## MgSnTeO6 in P321, electrons
HSE06 + spin-orbit coupling results
highest power factor over relaxation time (300 K): 2.4 ×10¹⁰ W/(m K² s)
highest power factor over relaxation time (600 K): 6.6 ×10¹⁰ W/(m K² s)
highest power factor over relaxation time (900 K): 12 ×10¹⁰ W/(m K² s)

## B2 RuTi, -1% uniaxial deformation along [111]
r2SCAN meta-GGA results
volume: 14.4 Å³ per atom
measured: unstrained RuTi (Pm-3m): volume 14.47 Å³/atom (diffraction)

## AgBi$_{3}$Zr$_{5}$ in #193
r2SCAN meta-GGA results
reflectance (450 nm): 45 %
reflectance (550 nm): 48 %
reflectance (633 nm): 51 %
reflectance (650 nm): 51 %

## tetragonal WSi2 in I4/mmm, at 600 K
r2SCAN meta-GGA results
cubic forces at classical thermal displacements percent of harmonic: 16
four phonon percent of heat carrying phonons scattering: 6
tunnelling percent of conductivity: 1